DFT results

According to r2SCAN, Ti8TaNb6 (R-3) has an average QTAIM charge of Ti of 0.61 e, an average QTAIM charge of Ta of -1.24 e and an average QTAIM charge of Nb of -0.61 e.
At the r2SCAN with HSE06 band edges level, the point defect V_Sr in strontium nitride fluoride (Sr₂NF) (Fd3̄m) (in the growth that favours it most) shows an E_form at the VBM (q = +4) of -0.21 eV, an E_form at the VBM (q = +3) of 0.39 eV, an E_form at the VBM (q = +2) of 1.22 eV, an E_form at the VBM (q = +1) of 2.10 eV, an E_form at the VBM (q = 0) of 4.14 eV and an E_form at the VBM (q = -1) of 4.42 eV.
At the r2SCAN+rVV10 level, Ba₂PbSe₄Sr (P2/m) shows an effective electron mass in the b direction of 0.39 m_e, an electron effective mass m_e* at 2° to [101] of 0.42 m_e and an electron effective mass m_e* at 3° to [101̄] of 0.66 m_e.
At the r2SCAN level, strontium tantalum oxynitride (SrTaO₂N) (Pmc2₁) shows an electron DOS mass m_de of 0.70 m_e, an effective density of states at the conduction band edge at room temperature of 1.5e+19 cm^-3, an energy offset of the second conduction band from the first of 0.29 eV, a hole effective mass m_p* of 0.85 m_e, a valence band DOS mass of 2.2 m_e and a VB effective density of states at room temperature of 8.1e+19 cm^-3.
At the r2SCAN level, Hf₃Rh₂Ta (P4/mmm) shows an average volume per atom of 18.0 Å^3/atom.
At the r2SCAN level, Ca₆N₅V (P6₃/mcm) (at 300 K) shows a 50% quantile of the κ_L-weighted phonon frequency distribution for a 100 nm grain size of 86 cm^-1 and a 90% quantile of the κ_L-weighted phonon frequency distribution for a 100 nm grain size of 229 cm^-1.
At the AK13 level, C₄Si₃Ti (P4̄m2) shows an electron band mass of 0.42 m_e.
At the r2SCAN level, AuMg₂Zn (P2₁/m) shows an imaginary part of the interband dielectric function at 0.5 eV of 83, an imaginary part of the interband dielectric function at 0.75 eV of 59, an imaginary part of the interband dielectric function at 1 eV of 41, an imaginary part of the interband dielectric function at 1.25 eV of 36, an imaginary part of the interband dielectric function at 1.5 eV of 24 and an imaginary part of the interband dielectric function at 2 eV of 18.
At the r2SCAN level, As₄Pd₄TiZr₂ (Pm) shows a number of electrons in occupied 4d states per Zr atom of 3.0, a band center ε_4d − E_F of occupied Zr states of -2.95 eV, a number of electrons in occupied 3d states per Ti atom of 2.9, a band center ε_3d − E_F of occupied Ti states of -2.16 eV, a number of electrons in occupied 4d states per Pd atom of 9.2 and a band center ε_4d − E_F of occupied Pd states of -3.70 eV.
According to r2SCAN+rVV10, C₄H₁₀INO (P2₁/c) has an energy above the hull (EAH) of 148 meV/atom, a cohesive energy of the solid of 4.02 eV/atom, a ρ_calc of 2.13 g/cm³ and a formation energy with SOC of -0.291 eV/atom.
At the r2SCAN level, CMgS₂ScTm(011̄2) surface (P3m1) (against: TiO2) (remark: 4f levels left out) shows a surface ionization potential (semilocal DFT) of 4.31 eV and a surface EA (semi-local DFT) of 3.55 eV.
According to r2SCAN, pyrochlore lanthanum hafnate (remark: without LO-TO splitting) has a highest optical phonon frequency at Γ of 756 cm^-1. In the lab, it shows a highest zone-centre phonon of 755 cm⁻¹ (pyrochlore, powder, highest Raman-active mode, F2g, Raman spectroscopy).
According to HSE06, LaPb₂PdZn (I4̄m2) has a theoretical band gap of 0.00 eV.
At the r2SCAN level, GaNb₆W (Pm3̄) shows a colour parameter L* of 83, a CIELAB red-green coordinate a* of 1, a colour coordinate b* of 0.00 and a CIELAB chroma of 1.
At the MS-B86bl level, Ca₄HIP₂ (R3̄m) shows an average volume per atom of 27.0 Å^3/atom.
According to r2SCAN+rVV10, NaLiGe2N2 (P63/mmc) has a theoretical band gap of 1.68 eV.
According to HSE06, vacancy-ordered double perovskite Cs2TeBr6 (Fm-3m) (-0.75% uniaxial strain along [001]) has a theoretical band gap of 2.81 eV. In experiments on unstrained Cs2TeBr6 (Fm-3m), the optical gap is 2.68 eV (powder, UV-visible absorption).
At the r2SCAN level, SbZn₆ (P4/mmm) shows a theoretical E_g (with SOC) of 0.00 eV.
According to HSE06, AuCaSiZn₂ (I4mm) has a density of states N(E) averaged over approximately E_F ± 0.2 eV of 0.267 states/eV per atom.
According to r2SCAN, Ga₂MgN₄Sn (I4̄2m) (remark: without LO-TO splitting) has a highest optical phonon frequency at Γ of 668 cm^-1.
According to vdW-DF, VO3 (R-3m) has a density of states N(E) averaged over approximately E_F ± 0.4 eV of 0.586 states/eV per atom and a maximum local spin moment of 0.000 Bohr magnetons.
At the r2SCAN level, PtS₂Sc₆Se₃ (C2/m) shows a plasma energy ħω_p of 2.55 eV, a root-mean-square Fermi velocity of 3.08 ×10⁵ m/s, a bulk resistivity × electron mean free path of 25.2 ×10⁻¹⁶ Ω m², a smallest intraband plasma frequency of 1.95 eV, an ω_p,max of 2.99 eV and a ρλ product along the best axis of 19.5 ×10⁻¹⁶ Ω m².
According to r2SCAN, Y3ScCSb2 (Immm) has a theoretical E_g (with SOC) of 0.00 eV.
At the r2SCAN+rVV10 level, C₇H₇BBr₂O₄ (P1̄) shows an average QTAIM charge of C of 0.04 e, an average QTAIM charge of H of 0.41 e, an average QTAIM charge of B of 2.32 e, an average QTAIM charge of O of -1.34 e and an average QTAIM charge of Br of -0.05 e.
According to r2SCAN+rVV10, a film of Ag(110) on TiS₃(001) (remark: this method failed a lab check: work of separation) has an ideal work of separation (W_sep) of 0.871 J/m².
According to r2SCAN, Sr6Bi2O11 (P1) has a Froehlich coupling parameter of the electron polaron of 2.39, an electron polaron binding energy E_p of 126 meV, an effective mass of the electron polaron of 0.98 m_e and an average LO phonon energy of 51 meV.
According to SCAN+rVV10, MgNi8 (I4/mmm) has a theoretical band gap of 0.00 eV.
At the r2SCAN+rVV10 level, C₁₂H₁₂N₂OS (P2₁) shows a splitting of the top two valence bands of 0.00 eV.
According to r2SCAN, CaIrO₆Sr₃ (R3̄c) has a VB effective density of states at room temperature of 1.6e+20 cm^-3, a spacing between the uppermost valence band and the next one of like spin of 0.01 eV and a splitting between the highest spin-up and highest spin-down valence states of 0.17 eV.
At the revTPSS level, akimotoite (magnesium metasilicate) (R3̄) shows an isotropic modulus of rigidity of 127 GPa, an E (polycrystalline average) of 314 GPa, an isotropic transverse contraction ratio of 0.240, an elastic modulus C11 of 439 GPa, an elastic modulus C12 of 147 GPa and an elastic modulus C13 of 78.5 GPa. In the lab, it shows a shear modulus of 131 GPa (single crystal, Brillouin spectroscopy), a Poisson's ratio of 0.24 (akimotoite), a C11 of 457 GPa (single crystal, Brillouin spectroscopy at room conditions), a C12 of 153 GPa (single crystal, Brillouin spectroscopy at room conditions) and a C13 of 70 GPa (ilmenite, single crystal). In the lab, MgSiO3 (phase not stated) shows a Young's modulus of 90 GPa (ceramic).
At the r2SCAN level, BaIrO₆Pd (P312) shows an average frequency weighted by the Ba partial VDOS of 90 cm^-1, an average frequency weighted by the Pd partial VDOS of 255 cm^-1, an average frequency weighted by the Ir partial VDOS of 193 cm^-1 and an average frequency weighted by the O partial VDOS of 444 cm^-1.
According to GW (G₀W₀@r2SCAN), In2MoSbO8 (Cmmm) has a theoretical E_g^dir of 2.63 eV, a theoretical E_g (with SOC) of 2.47 eV, a QP renormalization factor Z_VBM of 0.75 and a QP renormalization factor Z_CBM of 0.75.